BiSb5SeTe8 (Cm) / rVV10 / ΔEf: -0.14 eV/atom
tin monoxide (SnO) (Cmce), (0 0 1) facet, terminated by Sn over O, from the bulk band edges / HSE06 / E_vac − E_VBM: 5.38 eV [measured: SnO (P4/nmm): surface ionisation energy 4.65 eV (film, p-type, measured in air, photoelectron spectroscopy in air)]
KMgBi (P4/nmm) / HSE06 / calculated bandgap energy: 1.05 eV [measured: band gap 0.02 eV (single crystal, 5.2 K, scanning tunnelling spectroscopy)]
Sc2FeRu3 (R-3m) / r²SCAN / Vzz(Sc): -0.21 ×10²¹ V/m² / quadrupole asymmetry parameter for scandium: 0.00 / abs(CQ) for Sc: 1.14 MHz / highest Sc NQR frequency: 0.244 MHz / Vzz(Fe): -3.33 ×10²¹ V/m² / quadrupole asymmetry parameter for iron: 0.00
CaPd2Al5 (Immm) / r²SCAN / L*: 79 / CIELAB red-green coordinate a*: 2 / CIELAB b*: -3 / CIE 1976 a,b chroma: 3
RbYO2 (R-3m), interstitial Y / r²SCAN with HSE06 band edges (remark: further charges may be stable) / charge-state transition level (+/3+) referenced to the VBM: 3.83 eV / charge-state transition level (+/3+) under the CBM: 1.33 eV
Tl4Cu3F10 (I4/mmm) / r²SCAN / density of states at the Fermi energy including spin-orbit interaction: 0.13 per eV per atom
HgZnSe2 (P-4m2), electrons / HSE06 + SOC / S at carrier concentration 1e+18 cm⁻³ and T = 900 K: -320 μV/K / S at carrier concentration 1e+19 cm⁻³ and T = 900 K: -149 μV/K
yttrium borate (YBO3) (Cmcm) / r²SCAN / ΔEf: -3.37 eV/atom
K2Os(NO)(NO2)2Cl3 (P2_1/m) / r²SCAN shifted to the HSE06 gap / n(0): 1.87 / high-frequency dielectric constant: 3.50 / refractive index at 589 nm: 1.94 / Δn (long-wavelength limit): 0.373 / birefringence at 589 nm: 0.432 / Abbe number Vd: 16
BaY2O4 (Pnma), O vacancy, site 4c at 0.07 0.25 0.57 / HSE06 (remark: further charges may be stable) / 300 K emission peak width (FWHM) for capture of a VBM hole by the +1 charge state: 0.58 eV
Y6As2Te3S (C2/m) / r²SCAN+rVV10 / L*: 57 / CIELAB red-green coordinate a*: 2 / CIELAB b*: 1 / CIE 1976 a,b chroma: 3
Y2Cu2In (P4/mbm) / r²SCAN / spectral width of the hyperbolic regime: 0.00 eV / mean interband ε″ (800–2500 nm): 30
cubic SrSe(100) grown on tetragonal SnO2(100) / r²SCAN+rVV10 / W_sep: 0.541 J m⁻² / minimum interfacial distance: 2.53 Å / interface dipole potential: -1.24 eV
amorphous Ge0.25Se0.46S0.29 / r²SCAN+rVV10 (remark: a learned potential made the glass) / vibrational specific heat (harmonic, T = 100 K): 0.236 J g⁻¹ K⁻¹ / vibrational specific heat (harmonic, T = 150 K): 0.294 J g⁻¹ K⁻¹ / vibrational specific heat (harmonic, T = 200 K): 0.327 J g⁻¹ K⁻¹ / vibrational specific heat (harmonic, T = 250 K): 0.347 J g⁻¹ K⁻¹ / vibrational specific heat (harmonic, T = 300 K): 0.359 J g⁻¹ K⁻¹ / vibrational specific heat (harmonic, T = 400 K): 0.372 J g⁻¹ K⁻¹
PdInSn (F-43m) / r²SCAN / electron occupation of the 4d subshell per palladium atom: 9.3 / palladium 4d band centre (filled states only, Fermi level at zero): -3.66 eV / electron occupation of the 5s subshell per indium atom: 1.1 / indium 5s band centre (filled states only, Fermi level at zero): -5.82 eV / electron occupation of the 5p subshell per indium atom: 1.9 / indium 5p band centre (filled states only, Fermi level at zero): -3.69 eV
AcMgReO6 (P312) / r²SCAN / ΔEf: -2.65 eV/atom
Zr5Al2Sn (Fmmm), Hf dopant on a Zr site (14-fold site), substituted fraction x = 1/20 / r²SCAN+SOC / density of states N(E) averaged over approximately EF ± 0.4 eV: 1.099 states/eV per atom
NaYMgWO6 (P2_1) / r²SCAN / square root of the per-axis mean-square displacement (MSD) of Na at 298 K: 0.112 Å / square root of the per-axis mean-square displacement (MSD) of Y at 298 K: 0.067 Å / square root of the per-axis mean-square displacement (MSD) of Mg at 298 K: 0.070 Å / square root of the per-axis mean-square displacement (MSD) of W at 298 K: 0.056 Å / square root of the per-axis mean-square displacement (MSD) of O at 298 K: 0.079 Å
BaIr6In12 (R-3m) / r²SCAN / ε′(633 nm): -0.32 / imaginary part of the relative permittivity at 633 nm: 18
strontium hafnate (SrHfO3) (Cmcm), -1% biaxial strain parallel to (001) / r²SCAN / strain energy Es: 2.552 meV/atom / average in-plane stress (tensile positive): -3.013 GPa
CaFeO2Cl (C2/m), absolute temperature 300 K / r²SCAN+U / lattice thermal conductivity κL of an individual 100 nm crystallite along the a axis: 3.8 W m-1 K-1 / lattice thermal conductivity along the b axis within a single 100 nm grain: 5.5 W m-1 K-1 / lattice thermal conductivity κL of an individual 100 nm crystallite along the c axis: 1.8 W m-1 K-1
orthorhombic inverse perovskite Ca3GeO (Pnma) / a fit to the RPA's screening (on r²SCAN's bands) / screening parameter μ: 1.21 Å⁻¹
Pd12Sn3As (P4/mmm) / r²SCAN / interband ε2 at 3 eV: 12 / interband ε2 at 5 eV: 5.9
InAl3P4 (P-43m), Mg on Al's site, in the growth that favours it most / r²SCAN with HSE06 band edges (remark: further charges may be stable) / midgap formation energy: 0.48 eV
TaBS (P-3m1) / r²SCAN+rVV10 / interband ε2 at 3 eV: 12 / interband ε2 at 5 eV: 11
BaMn2Ru4O11 (C2/c) / r²SCAN+U / stiffness coefficient c46: -2.3 GPa
CsGdZnTe3 (Cmcm) / revPBE / lattice parameter along the a axis: 4.534 Å / b lattice parameter: 17.808 Å / lattice parameter c: 11.999 Å [measured: a = 4.416, b = 16.715, c = 11.699 Å (153 K, X-ray diffraction, on the paper's own axes)]
SrMoAsO6 (P312), (10-10) facet, terminated by 2 O over Sr, from the bulk band edges / r²SCAN+U / surface electron affinity (EA): 2.62 eV
CrPuO6 (C2) / r²SCAN+rVV10 shifted to the HSE06 gap / direct-transition absorption onset at α = 1 × 10⁴ cm⁻¹: 3.09 eV / calculated offset of the absorption onset above the band gap: 0.13 eV / direct-transition absorption onset at α = 10 × 10⁴ cm⁻¹: 3.13 eV / direct optical absorption coefficient α at λ = 589 nm: 0.00 per μm / photovoltaic efficiency limit of a 0.5 μm film from direct optical transitions: 3.3 %
La6ZrNbBi10 (P-31m) / r²SCAN / atomic volume: 30.4 Å³/atom
ZnCdSn3O8 (Cm) / PBEsol (remark: doubtful) / ⟨ε∞⟩: 4.458 / isotropically averaged refractive index n(λ → ∞): 2.111